Simulation summary

Formula, Symmetry, System, experiment, Theory, Remark, Result
TiAl3 intermetallic, "Pmmm, No. 47", -, "TiAl3 (I4/mmm): linear thermal expansion coefficient = 10.65 10⁻⁶/K (293 to 1143 K), heat capacity = 90.48 J/(mol K) (powder, 298.15 K, adiabatic calorimetry), standard entropy = 92.4 J/(mol K) (powder, 298.15 K, adiabatic calorimetry)", PET-OMAD-S (machine-learned potential), -, frequency of the lowest Γ-point optical mode (negative values denote imaginary frequencies) 132.8 cm^-1; orientation-averaged linear thermal expansion coefficient αL(300 K) 12.68 ppm/°C; Grüneisen γ(300 K) 1.537; Cp at 300 K 91.28 J/(mol K); entropy at 298.15 K 99.64 J/(mol K)
ordered PdSn0.5Ge0.5, "Pmn21, No. 31", -, -, r2SCAN meta-GGA, -, energy above hull (E_hull) 8 meV per atom; cohesive energy Ec 4.29 eV atom⁻¹; density of states at the Fermi energy 0.25 per eV per atom; bare linear specific-heat coefficient γb 1.20 mJ/(mol K²); mass per unit volume 9.45 g/cm^3; spin-orbit-corrected formation energy per atom -0.448 eV atom⁻¹
magnesium indium nitride (Mg6In2N), "Fm-3m, No. 225", -, -, r2SCAN meta-GGA, -, phonon entropy at 50 K 25.2 J/(mol K); phonon entropy at 100 K 84.6 J/(mol K); phonon entropy at 200 K 192.6 J/(mol K); phonon entropy at 298 K 270.0 J/(mol K); phonon entropy at 600 K 418.5 J/(mol K); phonon entropy at 1000 K 531.9 J/(mol K)
ordered Ga0.5Al0.5N, "Pmc21, No. 26", -, -, r2SCAN meta-GGA, -, mean atomic volume Vat (T = 300 K) 10.98 Å3/atom; density at 300 K 4.71 g/cm^3; static bulk modulus B0 204 GPa; incompressibility at 0 K 199 GPa; incompressibility at 300 K 198 GPa; heat capacity at constant pressure (T = 300 K) 32.8 J/(mol K)
MgTaCo2 intermetallic, "Fm-3m, No. 225", -, -, PBEsol+DMFT, -, Sommerfeld coefficient γ 18.132 mJ/(mol K²)
BaPtB2O6, "R-3, No. 148", -, -, r2SCAN meta-GGA, -, phonon entropy at 50 K 15 J/(mol K); phonon entropy at 100 K 49 J/(mol K); phonon entropy at 200 K 114 J/(mol K); phonon entropy at 298 K 170 J/(mol K); phonon entropy at 600 K 301 J/(mol K); phonon entropy at 1000 K 415 J/(mol K)
Y6AlBi2 intermetallic, "P-62m, No. 189", -, -, r²SCAN+rVV10, -, energy above hull (E_hull) 0.0 meV per atom; cohesive energy Ec 4.54 eV atom⁻¹; density of states at the Fermi energy 0.70 per eV per atom; bare linear specific-heat coefficient γb 14.76 mJ/(mol K²); mass per unit volume 6.21 g/cm^3; spin-orbit-corrected formation energy per atom -0.648 eV atom⁻¹
Mn3Rh intermetallic, "Pm-3m, No. 221", (001) plane strained biaxially by +0.75%, -, PBEsol+DMFT, -, Sommerfeld coefficient γ 47.36 mJ/(mol K²)
copper gold gallium selenide (Cu2AuGaSe4), "I-42m, No. 121", (100) plane strained biaxially by +1%, -, PBEsol+DMFT, -, Sommerfeld coefficient γ 14.648 mJ/(mol K²)
NbPdSi, Pnma, +2.4% biaxial strain in the (010) plane, -, PBEsol+DMFT, -, Sommerfeld coefficient γ 4.497 mJ/(mol K²)
amorphous aluminum lanthanum boron silicon oxide (Al0.46La0.24B0.16Si0.14O1.57), -, -, -, r²SCAN+rVV10, a learned potential made the glass, vibrational entropy (300 K) 1.97 k_B per atom; zero-point energy 90.1 meV per atom
Hg2RhAl3 intermetallic, "R-3m, No. 166", under 10 GPa, -, PBEsol+DMFT, -, Sommerfeld coefficient γ 3.084 mJ/(mol K²)
lanthanum zirconium selenide (LaZrSe3), "Cmcm, No. 63", -, -, r²SCAN+rVV10, -, energy above hull (E_hull) 48 meV per atom; cohesive energy Ec 5.62 eV atom⁻¹; density of states at the Fermi energy 0.34 per eV per atom; bare linear specific-heat coefficient γb 4.00 mJ/(mol K²); mass per unit volume 6.22 g/cm^3
VAg3Au12 intermetallic, "P4/mmm, No. 123", -, -, r2SCAN meta-GGA, -, energy above hull (E_hull) 24 meV per atom; cohesive energy Ec 3.45 eV atom⁻¹; density of states at the Fermi energy 0.36 per eV per atom; bare linear specific-heat coefficient γb 13.4 mJ/(mol K²); mass per unit volume 16.39 g/cm^3; spin-orbit-corrected formation energy per atom -0.058 eV atom⁻¹
amorphous Al-Hf-Ta-O (cation ratio Al:Hf:Ta = 79:16:5), -, -, -, r²SCAN+rVV10, a learned potential made the glass, vibrational entropy (300 K) 1.76 k_B per atom; zero-point energy 85.9 meV per atom
Ni6IrPd intermetallic, "P4/mmm, No. 123", -, -, r2SCAN meta-GGA, -, energy above hull (E_hull) 32 meV per atom; cohesive energy Ec 4.87 eV atom⁻¹; density of states at the Fermi energy 1.13 per eV per atom; bare linear specific-heat coefficient γb 21.28 mJ/(mol K²); mass per unit volume 11.55 g/cm^3; spin-orbit-corrected formation energy per atom 0.020 eV atom⁻¹